[r2SCAN] cooperite (PtS), (100) surface, outermost layer a half layer of PtS2, subsurface Pt, from the bulk band edges: surface ionization energy = 6.01 eV
[r²SCAN+U+rVV10] Tl2VCl3F (Immm): nearest neighbours (V–F) = 2.05 Å, nearest neighbours (V–Cl) = 2.50 Å, nearest neighbours (Tl–Cl) = 3.17 Å
[r2SCAN] rock-salt GaN (Fm-3m) (remark: without LO-TO splitting): highest zone-center phonon = 251 cm-1 [expt.: GaN (F-43m): highest zone-centre phonon 552 cm⁻¹]
[r2SCAN] Y2CuP (Amm2): plasma frequency = 2.99 eV, rms Fermi velocity = 3.82 ×10⁵ m/s, resistivity times mean free path = 21.9 ×10⁻¹⁶ Ω m², lowest plasma frequency = 1.99 eV, highest plasma frequency = 3.53 eV, resistivity times mean free path along best axis = 15.6 ×10⁻¹⁶ Ω m²
[HSE06] CrAgF4 (#53): calculated band gap = 4.40 eV
[SOGGA] CoBaSi2, slab model of the (100) surface, about 10 Å thick (on the ordered crystal's own axes), with Ca for the outermost Ba: work function = 3.83 eV
[r2SCAN] PtRh6Mo2 (#12): volume = 14.2 Å³/atom
[HSEsol] Sc5Co (C2/m), (110) surface, 12.4 Å film: calculated band gap = 0.00 eV